First-principles data

Crystal  Space group  System  Functional  Remark  Result  measured
wurtzite-derived Mg₂PN₃  -  Sb_P center, 1/12 substitution  r2SCAN  -  unit cell dimension a 9.770 Å; length of lattice vector b 5.672 Å; unit cell dimension c 4.768 Å; mean dopant–neighbour distance over the 4 closest atoms 1.942 Å; relative change in mean atomic volume 2.123 %  -
rock-salt GaTe  Fm3̄m, #225  [001]–[110] shear strain: +4.5%  PET-MAD-S 1.6 (machine-learned potential)  without LO-TO splitting  highest phonon wavenumber at q = 0 (without LO–TO splitting) 78 cm⁻¹  unstrained GaTe (C2/m): highest zone-centre phonon = 284 cm⁻¹ (Raman scattering)
CaAgAl₆  P4/mmm, #123  neutral V_Al center (4-fold site), 32-site supercell, all Δμ = 0 relative to the elemental phases  r2SCAN+rVV10  doubtful: it includes the strain energy of another functional's geometry  formation energy E_f 1.18 eV  -
Y₃PdGa₃Ge₂  P6̄2m, #189  -  r2SCAN  -  reflectance at 450 nm 54 %; reflectance at 550 nm 50 %; reflectance at 633 nm 54 %; reflectance at 650 nm 53 %  -
Sn₅Ge₄Pb₃  Cm, #8  -  r2SCAN+SOC  -  density of states within about 0.4 eV of the Fermi energy 0.177 states/eV per atom  -
Ti₃GeO₈  C222, #21  V_Ge center  r2SCAN with HSE06 band edges  further charges may be stable  double donor level (2+/1+) above E_v 0.60 eV; double donor level (2+/1+) below E_c 3.36 eV; donor level (1+/0) above E_v 1.02 eV; donor level (1+/0) below E_c 2.94 eV; transition level (0/4-) above E_v 1.68 eV; transition level (0/4-) below E_c 2.28 eV  -
BaSbF₇  P2₁/c, #14  -  r2SCAN shifted to the HSE06 gap  -  refractive index n for 589 nm light polarised at 26° to the c axis 1.49; index of refraction at 589 nm along a principal axis tilted 28° from a 1.50; refractive index along the b axis at 589 nm 1.50  -
TlY₂AgS₄  Cmcm, #63  -  r2SCAN  -  distance to the convex hull 33 meV/atom; cohesive energy 4.74 eV atom⁻¹; ρ 5.30 g/cm^3; formation energy per atom including spin-orbit coupling -1.596 eV atom⁻¹  -
C3H3F3NNaO3S  Pnma  -  r2SCAN+rVV10  -  enthalpy of formation -1.06 eV atom⁻¹  -
Ba₂CaBiO₆  R3̄, #148  -  r2SCAN  -  V/N 16.2 Å^3/atom  -
KRhBr₆  R3̄, #148  -  BEEF-vdW  doubtful: a missing or small moment may come from starting with too little spin, or none  density of states within about 0.2 eV of the Fermi energy 1.311 states/eV per atom  -
WPt₂S₄Se₂  P3m1, #156  -  rev-vdW-DF2  -  density of states within about 0.2 eV of the Fermi energy 0.136 states/eV per atom  -